DFT results

We ran r2SCAN on Hf$_6$ZnBi$_2$ in P$\bar{6}$2m, No. 189 and found that its atomic volume is 21.8 Å³ per atom. We ran r²SCAN+rVV10 on C$_2$H$_{24}$Co$_2$N$_{22}$O$_8$ in P$\bar{1}$, No. 2 and found that its atomic volume is 8.4 Å³ per atom. Experimentally, it has a volume of 8.67 Å³/atom (133 K, diffraction). When SrPrCoO4 in I4mm is calculated with r2SCAN, the atomic volume is 12.5 Å³ per atom. We ran r2SCAN on Sr3BiO6 in R-3 and found that its atomic volume is 17.5 Å³ per atom. When BaB2HfO6 in R-3c is calculated with PBEsol, the atomic volume is 12.9 Å³ per atom. Experimentally, BaB2HfO6 (R3c) has a volume of 13.00 Å³/atom (295 K, diffraction). When Sn$_2$P$_2$S$_6$ in P$\bar{3}$1m, No. 162 (nonmagnetic calculation) is calculated with r²SCAN+rVV10, the atomic volume is 25.6 Å³ per atom. In the lab, Sn2P2S6 (P21/c) shows a volume of 22.66 Å³/atom (diffraction). We ran PET-OMAD-S (machine-learned potential) on InGa$_2$P$_2$Sb in Cm, No. 8 and found that its atomic volume is 24.3 Å³ per atom. When MnFe in Cmmm, No. 65 ((010)-plane biaxial strain: -1.2%) is calculated with r2SCAN (remark: doubtful: it relaxed to a cell whose proportions differ from the given one's by over 8%), the atomic volume is 13.1 Å³ per atom.